Computed values

compound & space group & method & remark & result & experiment \\
\hline
SrCuBiF & P4/nmm & HSEsol & - & lowest optical-branch frequency at the BZ center (negative for an imaginary mode) 49.99 cm-1 & - \\
CuScO2 & C2/m & PET-MAD-S 1.6 (machine-learned potential) & - & V/N 12.7 Å³/atom & CuScO2 (P63/mmc): volume 12.78 Å³/atom (200 K, diffraction) \\
amorphous Ge30Te38Se32 & - & r2SCAN+rVV10 & a learned potential made the glass; this method failed its lab check; its conductivities tend to be low & Allen-Feldman thermal conductivity at 600 K 0.133 W m⁻¹ K⁻¹ & - \\
YOCl & Pmmn & HSE06+D3 & - & density ρ 3.507 g/cm3; avg. NN distance rNN 2.367 Å; unit cell dimension a 3.757 Å; unit cell dimension b 4.150 Å; lattice parameter c 8.522 Å; ⟨dNN⟩ (O site, 4-fold coordination) 2.255 Å & - \\